Simulation summary

crystal	symmetry	expt.	theory	bulk elastic modulus [GPa]
RhPSe	P21/c	-	r2SCAN	146
BaFMgSb	P4/nmm, tetragonal	-	r2SCAN	42
BaF5Y	C2/c, monoclinic	-	r2SCAN	78
PSn5Y8	I-4, tetragonal	-	r2SCAN	64
AlLiO4Zn2	I-42m, tetragonal	-	MACE-MPA-0 (machine-learned potential)	114
AlPd4SnY2	P-3m1, trigonal	-	r2SCAN	114
AgLa4Pt	F-43m, cubic	-	r2SCAN	47
AuBa4Pt2	I-42d, tetragonal	-	r2SCAN	32
MnN3Sr2	Cmce, orthorhombic	-	r2SCAN	97
AlCuGa4Te8	P-42m, tetragonal	-	PET-OMat-S (machine-learned potential)	29
Cl2I4SnZr	P-1, triclinic	-	PET-OMAD-S (machine-learned potential)	13
NiF2	Pbcn	NiF2 (P42/mnm): bulk modulus = 119 GPa	r2SCAN+rVV10	124
HgPt4Te3	R-3m, rhombohedral	-	r2SCAN	50
Lu3NbO7	C222_1, orthorhombic	-	r2SCAN	159
MgGeSb2	I-42d	-	r2SCAN+rVV10	46
antifluorite diberyllium boride	-	bulk modulus = 124 GPa (298 K, adiabatic)	PBE	147